Calculations on orthorhombic CrMg2N3 [Cmc21, No. 36] with r2SCAN+rVV10 yield a cell volume per atom of 11.4 Å3/atom. Calculations on rhombohedral NbB [R-3m, No. 166] with r2SCAN yield a cell volume per atom of 11.9 Å3/atom. In experiments on NbB (Cmcm), the volume is 11.39 Å³/atom (diffraction). With PBEsol, we obtain for rhombohedral BiAgS2 [R3m, No. 160] a cell volume per atom of 26.0 Å3/atom. Experiment gives BiAgS2 (P-3m1) a volume of 22.79 Å³/atom (diffraction). Calculations on orthorhombic CoHf2N [Cmcm, No. 63] (-0.8% uniaxial strain along [010]) with PET-MAD-S 1.6 (machine-learned potential) yield a cell volume per atom of 13.7 Å3/atom. With r2SCAN, we obtain for rhombohedral Rh3Zr2Mg2 [R-3m, No. 166] a cell volume per atom of 18.3 Å3/atom. With PET-OMat-S (machine-learned potential), we obtain for Cu2AuInTiSe4 [P-42m] a cell volume per atom of 25.7 Å3/atom. Calculations on triclinic C15H13Br2MnN3 [P-1, No. 2] with r2SCAN+rVV10 yield a cell volume per atom of 11.1 Å3/atom. With r2SCAN+rVV10, we obtain for hexagonal Pd5Co [P-6m2, No. 187] a cell volume per atom of 14.3 Å3/atom. With r2SCAN, we obtain for V3Ru2Au2 [I4/mmm] a cell volume per atom of 14.8 Å3/atom. With PBEsol, we obtain for monoclinic AuNb2Ta2 [C2/m, No. 12] a cell volume per atom of 17.5 Å3/atom. Calculations on Ca3UO6 [P21/c] with r2SCAN yield a cell volume per atom of 14.1 Å3/atom. As measured, Ca3UO6 (P21) has a volume of 14.16 Å³/atom (diffraction). With PBEsol, we obtain for tetragonal ZnPt6Sb [P4/mmm, No. 123] (-2.4% biaxial strain in the (001) plane) a cell volume per atom of 15.1 Å3/atom. Calculations on monoclinic Ti5HfMg3O3N6 [C2/m, No. 12] with r2SCAN yield a cell volume per atom of 9.8 Å3/atom. With r2SCAN+D3(BJ)-ATM, we obtain for tetragonal TiHfSi2S8 [I-4m2, No. 119] (-2.25% uniaxial strain along [100]) a cell volume per atom of 19.6 Å3/atom. With r2SCAN, we obtain for monoclinic SrHOCl [C2/m, No. 12] a cell volume per atom of 18.7 Å3/atom. Calculations on tetragonal Sn3In8TcMg4As16 [I-4m2, No. 119] with r2SCAN+rVV10 yield a cell volume per atom of 27.3 Å3/atom. With rVV10, we obtain for trigonal Pb2Sb2S3Po2 [P-3m1, No. 164] a cell volume per atom of 30.2 Å3/atom. With PBEsol, we obtain for orthorhombic ZnRh2Ba2 [Immm, No. 71] a cell volume per atom of 23.4 Å3/atom. With r2SCAN+rVV10, we obtain for cubic RhBiS [P213, No. 198] a cell volume per atom of 19.4 Å3/atom. With r2SCAN, we obtain for tetragonal GaSr5Si2 [I4/mcm, No. 140] a cell volume per atom of 33.6 Å3/atom. Calculations on hexagonal PtRu2 [P-62m, No. 189] with MACE-MPA-0 (machine-learned potential) yield a cell volume per atom of 14.2 Å3/atom. Calculations on C10H10N4O2 [P-1] with r2SCAN+rVV10 yield a cell volume per atom of 9.2 Å3/atom. With HSE06+D3, we obtain for TlBr2 [Pnna] a cell volume per atom of 36.4 Å3/atom. As measured, it has a volume of 36.14 Å³/atom (diffraction). Calculations on In5GaP6 [P3m1] with PBEsol yield a cell volume per atom of 24.5 Å3/atom.